DFT (r2SCAN) gives Mg$_5$Rh$_6$Si (Cmmm) a resistivity times mean free path along worst axis of 12.5 ×10⁻¹⁶ Ω m².
r²SCAN+rVV10 shifted to the HSE06 gap predicts that LiBiOS (Pca21) has a computed onset above band gap of 0.02 eV, an onset of direct absorption at 10 per μm of 1.86 eV and an efficiency of an ideal solar cell 0.5 μm thick by direct absorption of 32.6 %.
DFT (r2SCAN) gives Y$_4$Au$_3$Si (Pmm2) a unscreened plasma energy of free electrons of 2.96 eV, a least unscreened plasma energy over polarisations of 1.31 eV, a lowest plasmon of 13.21 eV, a plasmonic quality −ε1/ε2 at 633 nm of 0.33, a sunlight absorbed by an opaque piece of 44 % and a daylight through a 10 nm film of 35 %.
vdW-DF3-opt1 predicts that BiSBr (P3m1) has a volume of 29 Å³ per atom. Experimentally, BiSBr (Pnma) has a volume of 26.00 Å³/atom (diffraction).
DFT (r2SCAN) predicts that Sr5FeMo4O15 (C2/m) (remark: the magnetic order is undecided) has a largest atomic moment of 3.73 μB, a magnetisation of 0.00 T, a size of the spin polarisation at Fermi level of 0.00 % and a lead of parallel spins over the best other order of -32 meV per magnetic atom.
r²SCAN+U gives Bi$_2$CuFeO$_6$ (R3) a largest longitudinal piezoelectric strain coefficient of 33.6 pC/N, a largest longitudinal piezoelectric stress coefficient of 4.00 C/m², a largest transverse coefficient e31,f of a clamped film of 2.71 C/m², a hydrostatic piezoelectric coefficient of 22.3 pC/N, a least principal strain coefficient in a field along the polar axis of 2.5 pC/N and a largest piezoelectric shear coefficient of 62.1 pC/N.
optB88-vdW predicts that SnHgSeTe (Pmc21) has a lowest optical phonon at the zone centre (negative if imaginary) of 21.30 cm⁻¹.
DFT (r2SCAN) gives AcCuO3 (Pm-3m) a states at Fermi level with spin-orbit coupling of 0.07 per eV per atom.
r²SCAN+rVV10 gives SiSF2 (Pnna) an energy above hull of 44 meV/atom, a cohesive energy of 4.78 eV/atom and a density of 2.22 g/cm³.
r²SCAN+rVV10 predicts that the (102) surface of BaMnSbF (P4/nmm) (top layer MnF, then Sb) has a surface energy of 0.7 J/m².
HSE06 + spin-orbit coupling predicts that holes in MgS2O6F2 (P-3) (remark: The holes are so heavy that they may hop rather than move in bands, which the calculation assumes) has a highest power factor over relaxation time (300 K) of 18 ×10¹⁰ W/(m K² s), a highest power factor over relaxation time (600 K) of 17 ×10¹⁰ W/(m K² s) and a highest power factor over relaxation time (900 K) of 15 ×10¹⁰ W/(m K² s).
DFT (r2SCAN) gives ReCuAl$_2$ (I$\bar{4}$m2) a density of 9.34 g/cm³, an energy above competing phases of 112 meV/atom, a cohesive energy of 4.86 eV/atom and a states at Fermi level of 0.07 per eV per atom.
vdW-DF3-opt2 predicts that a sheet of LiZnCl3 (Cmc21) (3 layers) has a surface electron affinity of 3.6 eV.
DFT (r2SCAN) predicts that Ca$_3$Hf$_3$WN$_8$ (R$\bar{3}$m) has a bulk over shear modulus of 1.35, a longitudinal sound speed of 6.57 km/s, a transverse sound speed of 4.01 km/s, a mean sound speed of 4.43 km/s, a Debye temperature of 557 K and a minimum lattice thermal conductivity of 1.4 W/(m K).
hybrid DFT (HSE06) gives tetragonal Re3TcGa2Al2Si4 (P4mm, #99) a bulk modulus in HSE06 of 224 GPa, a shear modulus in HSE06 of 179 GPa and a Young's modulus in HSE06 of 424 GPa.
HSE06 + spin-orbit coupling gives n-type carriers in Mg$_2$HgZn$_2$Se$_5$ (I$\bar{4}$m2) a Seebeck coefficient at 900 K (doping 1e+18 per cm³) of -405 μV/K, a Seebeck coefficient at 900 K (doping 1e+19 per cm³) of -215 μV/K and a Seebeck coefficient at 900 K (doping 1e+20 per cm³) of -71 μV/K.
HISS gives Hf2VS3Se3 (P3m1) a net magnetic moment of 0.1 μB per atom.
DFT (r2SCAN) gives Y$_3$Pt$_2$Ga$_7$ (Cmmm) a states at Fermi level with spin-orbit coupling of 0.36 per eV per atom.
DFT (r2SCAN) gives HfRhCuZn (I$\bar{4}$m2) a states at the Fermi level per eV per atom of its element (Hf 5d) of 0.33, a states at the Fermi level per eV per atom of its element (Rh 4d) of 0.21, a states at the Fermi level per eV per atom of its element (Cu 3d) of 0.11 and a states at the Fermi level per eV per atom of its element (Zn 3d) of 0.007.
DFT (r2SCAN) gives RbCuTe$_3$ (P2$_1$/c) a density of 4.95 g/cm³, an energy above competing phases of 85 meV/atom and a cohesive energy of 2.69 eV/atom.
DFT (r2SCAN) predicts that La2Pd6B (R-3m) has a states at the Fermi level of 0.26 per eV per atom.
r²SCAN+U gives Pu2TiF8 (C2/m) a sizes of spin moments (with spin-orbit coupling, Pu) of 4.32 μB and a sizes of spin moments (with spin-orbit coupling, Ti) of 1.18 μB.
r²SCAN+rVV10 predicts that Pd$_3$Te$_2$(010) on a Cu(100) substrate, lattice match 3 has a work of separation of 2.55 J/m², a shortest distance across of 2.51 Å and a contact potential of 0.116 eV.
hybrid DFT (HSE06) gives RuCo$_2$Ga (Fm$\bar{3}$m) a density of states within about 0.2 eV of the Fermi level of 0.282 states/eV per atom, a spin polarisation near the Fermi level of -2.61 %, a shear modulus (Hill average) of 81.08 GPa, a Young's modulus (Hill average) of 206.8 GPa, an elastic constant C11 of 209.9 GPa and an elastic constant C12 of 125.2 GPa.